compound	symmetry	case	method	remark	result	expt.
indium aluminum arsenide (In₃AlAs₄)	Amm2	-	evGW@r²SCAN	-	calculated largest eigenvalue gap in the neighborhood of the Fermi level 0.766 eV; calculated HOMO-LUMO energy gap ΔEHL 0.766 eV	-
Mg3Nb6O11	P-3m1	-	r²SCANh	-	calculated largest eigenvalue gap in the neighborhood of the Fermi level 1.173 eV; calculated HOMO-LUMO energy gap ΔEHL 1.173 eV	-
CuAu-ordered copper indium sulfide	P-4m2	-	hybrid DFT (HSE06)	-	calculated largest eigenvalue gap in the neighborhood of the Fermi level 1.211 eV; calculated HOMO-LUMO energy gap ΔEHL 1.211 eV	CuInS2 (I-42d): band gap 1.53 eV (bulk)
Ta2VO6	C2/m	F substituting for O (next to 1 Ta), 1 in 24	HISS	-	calculated largest eigenvalue gap in the neighborhood of the Fermi level 2.086 eV; calculated HOMO-LUMO energy gap ΔEHL 2.086 eV; net spin magnetic moment per cell 13 μB; maximum atom-resolved spin moment 2.472 μB	-
Mg4CdZn3O8	P3m1	neutral Zn-on-Mg antisite (site 4 of 4), 48-atom cell	r²SCAN+D3(BJ)	-	calculated largest eigenvalue gap in the neighborhood of the Fermi level 1.189 eV; calculated HOMO-LUMO energy gap ΔEHL 1.189 eV	-
lithium iridium oxide (Li₃IrO₄)	P-1	K_Li (site 1 of 2), 1 in 18	r²SCAN+D3(BJ)-ATM	-	calculated largest eigenvalue gap in the neighborhood of the Fermi level 0.832 eV; calculated HOMO-LUMO energy gap ΔEHL 0.832 eV	-
VCoSi	R-3m	-	CAM-B3LYP	-	calculated largest eigenvalue gap in the neighborhood of the Fermi level 2.855 eV; calculated HOMO-LUMO energy gap ΔEHL 2.855 eV	-
potassium hafnium oxide (KHfO₃)	C2/m	-	hybrid DFT (HSE06)	-	calculated largest eigenvalue gap in the neighborhood of the Fermi level 5.532 eV; calculated HOMO-LUMO energy gap ΔEHL 5.532 eV	-
wurtzite gallium(III) nitride	P6₃mc	Au_Ga, 5.56% Au	hybrid DFT (HSE06)	-	calculated largest eigenvalue gap in the neighborhood of the Fermi level 1.177 eV; calculated HOMO-LUMO energy gap ΔEHL 0.000 eV; net spin magnetic moment per cell 2 μB; maximum atom-resolved spin moment 0.543 μB	undoped GaN (wurtzite, P63mc): band gap 3.4 eV (at Γ)
TiAuAl intermetallic	F-43m	-	hybrid DFT (HSE06)	-	calculated largest eigenvalue gap in the neighborhood of the Fermi level 1.067 eV; calculated HOMO-LUMO energy gap ΔEHL 1.067 eV	-
Hg₂TeBr₃	P2₁/c	In_Hg (4-fold site), 6.25% In	r²SCAN+D3(BJ)	-	calculated largest eigenvalue gap in the neighborhood of the Fermi level 1.615 eV; calculated HOMO-LUMO energy gap ΔEHL 0.381 eV	undoped Hg2TeBr3 (P21/c): band gap 2.03 eV (optical absorption edge)
SnMgPAs	I2₁2₁2₁	-	DFT (r2SCAN)	-	calculated largest eigenvalue gap in the neighborhood of the Fermi level 1.369 eV; calculated HOMO-LUMO energy gap ΔEHL 1.369 eV	-
CN	Pnnm	B_N, 1 in 16	GW (G0W0@PBEsol)	doubtful	calculated largest eigenvalue gap in the neighborhood of the Fermi level 2.682 eV	-
MnC₆N₆H₈O₂	C2/m	V_H⁰ (site 3 of 3), 46-atom cell	DFT (r2SCAN)	-	calculated largest eigenvalue gap in the neighborhood of the Fermi level 2.285 eV; calculated HOMO-LUMO energy gap ΔEHL 2.285 eV	-
Sn₂Ge₄SeTe₅	Pm	-	HISS+SOC	-	calculated largest eigenvalue gap in the neighborhood of the Fermi level 0.271 eV; calculated HOMO-LUMO energy gap ΔEHL 0.271 eV	-
NaSrRhF6	P312	neutral F vacancy, 27-atom cell	r²SCAN+D3(BJ)	-	calculated largest eigenvalue gap in the neighborhood of the Fermi level 1.762 eV; calculated HOMO-LUMO energy gap ΔEHL 1.762 eV	-